Simulation summary

DFT-r2SCAN predicts that the C–Nb antisite pair in monoclinic Nb6C5 (charge: 0) (remark: ends as another defect, in which an exchanged atom lies far from the site that it was given) has a formation energy of a close antisite pair of 13.25 eV.
DFT-r2SCAN predicts that trigonal Sr2PdAl6 (P-3m1) has a reflectance at 450 nm of 59 %, a reflectance at 550 nm of 59 %, a reflectance at 633 nm of 61 % and a reflectance at 650 nm of 62 %.
DFT-r2SCAN predicts that Cu3Au-type Pt3Pb has a reflectance at 450 nm of 63 %, a reflectance at 550 nm of 68 %, a reflectance at 633 nm of 59 % and a reflectance at 650 nm of 57 %.
DFT-r2SCAN predicts that a self-trapped hole (STH) in monoclinic Ca3Si8P14 (P2_1/c) (remark: no self-trapped carrier was found) has a polaron binding energy of 0.00 eV.
r2SCAN with HSE06 band edges gives F on S's site in RhSbS3 (Pnma) (site 4c at 0.17 0.25 0.49, in the growth that favours it most) a formation energy in the +1 charge state with the Fermi level at the valence band maximum of 0.62 eV, a formation energy in the 0 charge state with the Fermi level at the valence band maximum of 1.77 eV, a formation energy in the -1 charge state with the Fermi level at the valence band maximum of 2.35 eV and a formation energy in the -2 charge state with the Fermi level at the valence band maximum of 3.33 eV.
SevenNet-l3i5 (machine-learned potential) gives orthorhombic Pb3SeTe2 (Immm) (+2% biaxial strain in the (001) plane) a ΔE vs. the undeformed cell of 5.850 meV atom⁻¹ and an average in-plane stress (tensile positive) of 1.365 GPa.
r2SCAN+rVV10 predicts that rhombohedral LaPuBr6 (R-3) has an E above hull of 92 meV atom⁻¹, a cohesive energy of 4.13 eV/atom, a calculated density of 5.06 g/cm3 and a ΔH_f (incl. SOC) of -2.011 eV/atom.
DFT-r2SCAN gives monoclinic Ti4W2C3P3 (C2/c) a CIELAB lightness of 76, a CIELAB a* of 0.00, a colour coordinate b* of 2 and a chroma C* of 2.
r2SCAN+U gives monoclinic Al2CrO5 (C2/c) an electron effective mass m* of 3.50 m₀.
PET-OMat-S (machine-learned potential) gives tetragonal La5Te (P4/mmm) a lowest zone-center optical phonon frequency (negative if imaginary) of 43.05 cm^-1.
DFT-r2SCAN gives orthorhombic SrCa7Mg5 (Imm2) a mean Sr Bader volume of 29.1 Å^3, a mean Ca Bader volume of 23.5 Å^3 and a mean Mg Bader volume of 53.4 Å^3.
r2SCAN+D3(BJ)-ATM predicts that the (001) surface of MgGaAs (C2) (22.5 Å film) (remark: doubtful: the cells may differ in a second way, such as a distortion that only some of them made, so their differences needn't come from the stated change) has a γ_surf of 0.46 J/m2.
DFT-HSE06 gives trigonal ZnTiWO6 (P3) a formation energy from the elements of -2.30 eV/atom.
DFT-HSE06 predicts that orthorhombic Li6O2Te (Fmmm) (no spin) has a calculated band gap of 2.85 eV.
DD-r2SCANH gives hexagonal CaTe (P6_3/mmc) (+1% uniaxial strain along [1-100]) a calculated band gap of 2.84 eV. In experiments on unstrained CaTe (Fm-3m), the optical gap is 4.1 eV.
r2SCAN shifted to the HSE06 gap gives monoclinic K2TiO2Se (C2/c) a long-wavelength index of refraction of 1.98, an ion-clamped dielectric constant of 3.92, a n(589 nm) of 2.06, an optical anisotropy Δn in the long-wavelength limit of 0.223, a Δn(589 nm) of 0.295 and a V-number of 16.